Simulation summary

N2Sc3Zn (P63/mmc) by r2SCAN meta-GGA → compression modulus 125 GPa
HfNbCu (P4/nmm) by r2SCAN meta-GGA → compression modulus 145 GPa
AsS5Sc6 (C2/m) by r2SCAN meta-GGA → compression modulus 103 GPa
monostrontium ruthenate (C2/m) by r2SCAN meta-GGA → compression modulus 132 GPa; vs measured: SrRuO3 (orthorhombic perovskite, Pnma): bulk modulus = 192 GPa (powder, 300 K, high-pressure XRD equation of state)